First-principles data

Calculations on Ba<sub>2</sub>GeAs<sub>2</sub> (P2<sub>1</sub>/c) (at a temperature of 600 K) with r2SCAN+rVV10 yield a phononic part of the thermal conductivity for heat flow along the crystallographic a axis of 0.89 W m⁻¹ K⁻¹, a lattice thermal conductivity κ<sub>l</sub> in the b direction of 0.96 W m⁻¹ K⁻¹ and a c-axis lattice thermal conductivity of 0.95 W m⁻¹ K⁻¹.
Calculations on CaAg<sub>4</sub>Al (Cmmm) with r2SCAN meta-GGA yield a hyperbolic spectral bandwidth Δ(ħω) of 0.00 eV and an average interband ε₂ between 800 and 2500 nm of 22.
Calculations on Pd<sub>7</sub>Pb (Fm-3m) (under 6 GPa pressure) with GFN1-xTB (tight binding) yield a mean atomic volume of 16 Å3/atom.
Calculations on CaHfGeO<sub>5</sub> (C2/c) with r2SCAN meta-GGA yield a mean high-frequency relative permittivity of 3.526 and a directionally averaged long-wavelength refractive index of 1.878.
Calculations on LuCo4B4 (P42/nmc) with r2SCAN meta-GGA yield a d ln M/d ln V of 2.61 and a bulk modulus under hydrostatic loading of 242 GPa.
With r2SCAN meta-GGA, we obtain for MgRu<sub>6</sub>P<sub>4</sub> (P-6m2) a Mg-site V<sub>zz</sub> of -0.11 ×10²¹ V/m², a magnesium electric field gradient (EFG) asymmetry parameter of 0.00, a modulus of the magnesium nuclear quadrupole coupling e²Qq/h of 0.547 MHz and a highest zero-field quadrupole resonance frequency of the Mg nuclei of 0.164 MHz.
With r2SCAN meta-GGA, we obtain for the O<sub>C</sub>-P<sub>C</sub> complex in 4H-carborundum a charge-state transition level (+3/+1) referenced to the VBM of 0.87 eV.
With r2SCAN meta-GGA, we obtain for SrPt2Zn3 (P6/mmm) (+2.25% shear strain between [11-20] and [1-100]) a lowest optical phonon frequency at Γ (imaginary shown as negative) of 80.08 1/cm.
With rVV10, we obtain for Ba<sub>2</sub>GeI<sub>6</sub> (R-3m) a computed E<sub>g</sub> of 1.5 eV.
Calculations on SrSi2-type barium silicide with r2SCAN meta-GGA yield an elastic shear modulus of 38.4 GPa, an elastic modulus of 94.0 GPa, a transverse contraction ratio of 0.23, a crystallographic density D<sub>x</sub> of 4.20 g/cm³, a bulk modulus under hydrostatic loading of 57.0 GPa and an elastic anisotropy (universal index) of 0.36. Experimentally, BaSi2 (Pnma) has a bulk modulus of 27.9 GPa. Experimentally, BaSi2 (orthorhombic BaSi2 type, Pnma) has a density of 3.68 g/cm³.
Calculations on BaZnTe2O7 (Ama2) with r2SCAN meta-GGA yield a Fröhlich α (electrons) of 3.84, an electron polaron binding energy of 205 meV, a Fröhlich electron-phonon coupling parameter for holes of 4.61, an E<sub>b</sub> (hole polaron) of 243 meV and a mean longitudinal optical phonon energy of 50 meV.
Calculations on FrReBr6 (C2/c) with r2SCAN+rVV10 yield a ΔH<sub>f</sub> of -0.8 eV/atom.
Calculations on Hf<sub>2</sub>C (R-3m) (spin polarization neglected) with r2SCAN meta-GGA yield a crystallographic density D<sub>x</sub> of 12.50 g/cm³, a crystal binding energy relative to isolated atoms of 7.52 eV/atom and a Fermi-level density of states of 0.651 per eV per atom.
Calculations on the point defect v<sub>Ge</sub> in Na<sub>2</sub>Ga<sub>2</sub>GeO<sub>6</sub> (C2/m) with HSE06 hybrid DFT yield a charge-state transition level (+1/0) referenced to the VBM of 1.30 eV, a charge-state transition level (+1/0) under the CBM of 3.85 eV, a charge-state transition level (0/-3) referenced to the VBM of 2.58 eV, a charge-state transition level (0/-3) under the CBM of 2.57 eV, a charge-state transition level (-3/-4) referenced to the VBM of 3.29 eV and a charge-state transition level (-3/-4) under the CBM of 1.86 eV.
Calculations on Zn<sub>6</sub>Ti<sub>13</sub>O<sub>32</sub> (P2/m) with HSE06 hybrid DFT yield a mean atomic volume of 11 Å3/atom.
With HSE06 + spin-orbit coupling, we obtain for dibismuth tritelluride (P-3m1) a thermoelectric power of the undoped crystal at 300 K with density-of-states scattering of -216 uV/K, a thermoelectric power of the undoped crystal at 600 K with density-of-states scattering of -152 uV/K and a thermoelectric power of the undoped crystal at 900 K with density-of-states scattering of -123 uV/K.
With r2SCAN+U, we obtain for U<sub>2</sub>O<sub>2</sub>Cl<sub>5</sub> (Cmmm) an elastic stiffness constant C<sub>11</sub> of 106 GPa, an elastic stiffness constant C<sub>12</sub> of 27.8 GPa, an elastic stiffness constant C<sub>13</sub> of 8.6 GPa, an elastic stiffness constant C<sub>22</sub> of 51.3 GPa, an elastic stiffness constant C<sub>23</sub> of 4.5 GPa and an elastic stiffness constant C<sub>33</sub> of 265 GPa.
Calculations on Nb<sub>4</sub>Mn<sub>3</sub>Ru (Pmmm) with r2SCAN meta-GGA yield an elastic stiffness constant C<sub>11</sub> of 431 GPa, an elastic stiffness constant C<sub>12</sub> of 142 GPa, an elastic stiffness constant C<sub>13</sub> of 139 GPa, an elastic stiffness constant C<sub>22</sub> of 369 GPa, an elastic stiffness constant C<sub>23</sub> of 205 GPa and an elastic stiffness constant C<sub>33</sub> of 366 GPa.
Calculations on BaCuSiTe<sub>3</sub> (Pc) with r2SCAN+rVV10 yield an elastic stiffness constant C<sub>46</sub> of 2.3 GPa.
Calculations on WMo<sub>3</sub>S<sub>6</sub>Se<sub>2</sub> (Imm2) (under 0.5 GPa pressure) with r2SCAN+rVV10 yield a harmonic mean of the directional hole effective masses of 0.754 m_e.
With DFT-LDA, we obtain for B2 CoFe (Pm-3m) (+4.5% biaxial strain in the (110) plane, other dimensions held) a mean density of states in a window of roughly ±0.2 eV centred on E<sub>F</sub> of 0.896 states/eV per atom, an average Fermi velocity of 3.325 10⁵ m/s, a spin polarisation in the vicinity of the Fermi level of -64.47 %, a highest spin moment of any atom of 2.722 Bohr magnetons, an E<sub>MCA</sub> (positive: easy axis, negative: easy plane) of -0.042 meV per atom and a magnetocrystalline anisotropy energy per unit volume (positive values favor an easy axis) of -0.585 MJ/m³. As measured, unstrained Fe0.5Co0.5 (alloy) has a magnetic anisotropy constant of -0.0068 MJ/m³ (293 K, K1). As measured, unstrained CoFe (Pm-3m) has an ordered moment of 2.9 μB (for Fe).
Calculations on CsPbBiI<sub>6</sub> (P312) with DFT (PBEsol) yield a bulk modulus B<sub>0</sub> of 7 GPa.
Calculations on Nb2Ga3Al5Si2 (P321) with DFT (PBEsol) yield a magnetization M of 0.0 μB/atom.
With r2SCAN meta-GGA, we obtain for iron ditelluride (Pa-3) a Fe-site V<sub>zz</sub> of 10.3 ×10²¹ V/m², an iron electric field gradient (EFG) asymmetry parameter of 0.03, a Te-site V<sub>zz</sub> of 46.7 ×10²¹ V/m² and a tellurium electric field gradient (EFG) asymmetry parameter of 0.01. Measurements on FeTe2 (Pnnm) find a field gradient asymmetry of 0.2 (for Fe, give or take 0.1, at 4.2 K, by Mössbauer spectroscopy in a field, on a polycrystal).
Calculations on the CoRhAs (210) surface (Pnma) (outermost layer As, subsurface Rh) with r2SCAN meta-GGA yield a vacuum work function of 4.6 eV.
With HSE06 hybrid DFT, we obtain for interstitial Na in amorphous AlN (mean over sites) (remark: this method missed its lab check in oxides; a learned potential made the glass; only 1 of 6 sites gave a value) a vertical (Franck–Condon) 0 → +1 transition level above the VBM of 0.75 eV and a vertical charge transition level below the CBM, charge 0 to +1 of 2.72 eV.
Calculations on LiGa<sub>3</sub>Al<sub>2</sub>Te<sub>2</sub>Se<sub>6</sub> (C2) with r2SCAN+rVV10 yield a magnetization M of 0.0 μB/atom.
Calculations on Fe<sub>2</sub>InS<sub>2</sub> (I4/mmm) with SCAN yield a computed E<sub>g</sub> of 0.0 eV.
Calculations on lanthanum diarsenide (P2<sub>1</sub>/c) (at a temperature of 300 K) with r2SCAN+rVV10 yield a frequency at which the normalised accumulated lattice thermal conductivity reaches 50% of 48 1/cm and a frequency at which the normalised accumulated lattice thermal conductivity reaches 90% of 110 1/cm.
With HSE06 hybrid DFT, we obtain for Ca2TaVO6 (P-1) a computed E<sub>g</sub> of 2.4 eV.
With r2SCAN+rVV10, we obtain for a film of LaPb<sub>3</sub>(110) (Pm-3m) on Ge(110) (Fd-3m), lattice match 2 (remark: this method failed a lab check: work of separation) a separation work of 1.55 J m-2.
Calculations on Mg<sub>3</sub>Rh<sub>2</sub>Ga<sub>2</sub> (R-3m) with r2SCAN meta-GGA yield an unscreened Drude plasma energy of 5.23 eV, a lowest of the three principal unscreened plasma energies of 3.04 eV, an energy of the lowest-lying plasmon of 14.81 eV, a total solar absorptance of an opaque surface of 40 %, a VLT (10 nm film) of 33 % and a hyperbolic spectral bandwidth Δ(ħω) of 0.00 eV.